Researchers measured BiTeBr (P3m1, 3 atoms per cell) and found that its unit cell volume is 100.3 Å³. When CsAs3O8 (C2/c, Z = 4, 293 K, diffraction) is measured, the unit cell volume is 697.4 Å³. Researchers measured LaBi (NaCl type, Fm-3m, 8 atoms per cell) and found that its unit cell volume is 284.9 Å³. When CoAsS (F0_1 (cobaltite/ullmannite group, listed as F1), P213, Z = 4) is measured, the unit cell volume is 171.9 Å³. When GdN (Fm-3m, Z = 4, diffraction) is measured, the unit cell volume is 124.9 Å³. Researchers measured Mo3Al2C (β-Mn type, cubic, P4332, Z = 4, nominal composition) and found that its unit cell volume is 323.5 Å³. When C4H9PO3NF (P212121, Z = 4, 298 K, diffraction) is measured, the unit cell volume is 655.1 Å³. Researchers measured Rh17S15 (miassite, Pm-3m, 64 atoms per cell, single crystal, X-ray diffraction) and found that its unit cell volume is 973.8 Å³. When SrCoO3 (2H-BaNiO3 type, P63/mmc, Z = 2, high-temperature phase) is measured, the unit cell volume is 109.5 Å³. When ZnAu (Pm-3m, 2 atoms per cell, diffraction) is measured, the unit cell volume is 30.96 Å³. When CaCu2Si2 (I4/mmm, 10 atoms per cell, diffraction) is measured, the unit cell volume is 163.2 Å³. Researchers measured Si3N4 (β, P63/m, 14 atoms per cell) and found that its unit cell volume is 145.6 Å³. Researchers measured S (P2/c, 32 atoms per cell, 120 K, diffraction) and found that its unit cell volume is 815.2 Å³. When NaV2O5 (Fmm2, Z = 32, diffraction) is measured, the unit cell volume is 3104 Å³. When Sb2S3 (Pnma, Z = 4, 173 K, diffraction) is measured, the unit cell volume is 485 Å³. Researchers measured Rb2NiF6 (cubic, Fm-3m, Z = 4) and found that its unit cell volume is 601.2 Å³. Researchers measured LuAl2 (Cu2Mg type, Fd-3m, Z = 8) and found that its unit cell volume is 464 Å³. Researchers measured Ti5Sn3 (P63/mcm, 16 atoms per cell, X-ray diffraction) and found that its unit cell volume is 305.7 Å³. When Te (P3121, 3 atoms per cell, powder, X-ray diffraction reference card) is measured, the unit cell volume is 102 Å³. Researchers measured KPrF4 (Pnma, Z = 4, 293 K, diffraction) and found that its unit cell volume is 369.6 Å³. Researchers measured C5H5O2 (P21/c, 48 atoms per cell, 293 K, diffraction) and found that its unit cell volume is 495.1 Å³. Researchers measured ScFeZn2O5 ((1,2)-type, P63/mmc, Z = 2) and found that its unit cell volume is 209.5 Å³. When HgSe (F-43m, 8 atoms per cell, diffraction) is measured, the unit cell volume is 225.2 Å³. When PdMnSb (C1_b half-Heusler, F-43m, 12 atoms per cell, 298 K) is measured, the unit cell volume is 243.7 Å³.